Simulation summary

formula & symmetry & system & theory & result & experimental value \\
\hline
TlZnMoF$_{6}$ & #74 & - & r2SCAN+U & main component V$_{zz}$ of the EFG tensor at Mo -3.78 ×10²¹ V/m²; electric field gradient asymmetry η at the molybdenum nucleus 0.61; magnitude of e²qQ/h at the Mo site 2.01 MHz; highest Mo NQR frequency 0.567 MHz & - \\
La$_{6}$MoO$_{12}$ & #148 & - & r2SCAN meta-GGA & RMS displacement per Cartesian direction of O atoms at 0 K 6.0 pm; RMS displacement per Cartesian direction of O atoms at 300 K 9.2 pm; RMS displacement per Cartesian direction of Mo atoms at 0 K 3.3 pm; RMS displacement per Cartesian direction of Mo atoms at 300 K 6.6 pm; RMS displacement per Cartesian direction of La atoms at 0 K 3.4 pm; RMS displacement per Cartesian direction of La atoms at 300 K 7.6 pm & - \\
DyIrSi$_{3}$ & #107 & - & HSE06 hybrid DFT & Seebeck coefficient S$_{a}$ of the undoped material at 300 K 2 μV/K; Seebeck coefficient S$_{a}$ of the undoped material at 600 K 3 μV/K; Seebeck coefficient S$_{a}$ of the undoped material at 900 K 2 μV/K; undoped c-axis Seebeck coefficient at 300 K 3 μV/K; undoped c-axis Seebeck coefficient at 600 K 6 μV/K; undoped c-axis Seebeck coefficient at 900 K 10 μV/K & - \\
Cu3VSeS3 & R3m & - & r2SCAN meta-GGA & electron occupation of the 3d subshell per copper atom 9.6; occupied Cu 3d band centre relative to the VBM -2.54 eV; electron occupation of the 3d subshell per vanadium atom 3.9; occupied V 3d band centre relative to the VBM -2.96 eV; electron occupation of the 4p subshell per selenium atom 4.6; occupied Se 4p band centre relative to the VBM -3.31 eV & - \\
Na3Pm2TmSe6 & C2/m & - & r2SCAN+rVV10 & first-neighbor distance r(Tm–Se) 2.84 angstrom; first-neighbor distance r(Pm–Se) 2.92 angstrom; first-neighbor distance r(Na–Se) 2.98 angstrom & - \\
HfRh$_{3}$Ge$_{2}$ & #194 & - & r2SCAN meta-GGA & total DOS at the Fermi energy calculated with SOC 0.26 per eV per atom & - \\
MgNi$_{2}$Pd$_{8}$ & #2 & - & r2SCAN meta-GGA & magnitude of e²qQ/h at the Ni site 6.61 MHz; highest Ni NQR frequency 3.62 MHz & - \\
Tl$_{3}$Pu$_{2}$VSe$_{6}$ & #12 & - & r2SCAN+rVV10 & total DOS at the Fermi energy calculated with SOC 0.33 per eV per atom & - \\
Co$_{3}$PdNi$_{2}$ & #187 & (11$\bar{2}$0) face, 7.6 Å film & GGA-PBEsol & surface energy σ 2.4 J/m² & - \\
Sc$_{3}$RhNi$_{2}$Sn$_{3}$ & #189 & (10$\bar{1}$0) face, 18.8 Å film & BEEF-vdW & calculated band gap 0.0 eV & - \\
Ga4TiO8 & C2/m & at 300 K & r2SCAN meta-GGA & grain-interior phonon thermal conductivity parallel to a at 100 nm grain size 3.5 W/mK; single-grain lattice thermal conductivity κ$_{l}$ (b axis, 100 nm grain) 12 W/mK; single-grain lattice thermal conductivity κ$_{l}$ (c axis, 100 nm grain) 4.5 W/mK & - \\
C3H5N5O3Zn & Cc & - & r2SCAN+rVV10 & electron effective mass along [010] 2.2 m_0; electron mass 7° off the [10$\bar{1}$] direction 2.3 m_0; electron mass 5° off the [101] direction 3.6 m_0 & - \\
C$_{6}$H$_{4}$N$_{2}$O$_{4}$ & #14 & - & rVV10 & optical transition energy (median) 5.173 eV & - \\
Ca$_{4}$Bi$_{6}$O$_{13}$ & #38 & conduction electrons & HSE06 + spin-orbit coupling & Seebeck coefficient at 300 K and a carrier concentration of 1e+18 cm⁻³ -540 μV/K; Seebeck coefficient at 300 K and a carrier concentration of 1e+19 cm⁻³ -341 μV/K; Seebeck coefficient at 300 K and a carrier concentration of 1e+20 cm⁻³ -142 μV/K; Seebeck coefficient at 300 K and a carrier concentration of 1e+21 cm⁻³ -21 μV/K & - \\
MgCoSn$_{2}$ & #63 & on the lattice of MgIrSn2 & r2SCAN meta-GGA & mean nearest-neighbour (NN) spacing 2.707 angstrom; mean bond length between the Co site and its 9 nearest neighbours 2.783 angstrom & - \\
orthorhombic silver thiogallate & - & - & HSE06 hybrid DFT & calculated band gap 2.4 eV & AgGaS2 (Pna21): band gap = 2.7 eV (nanostructure, 295 K, optical absorption) \\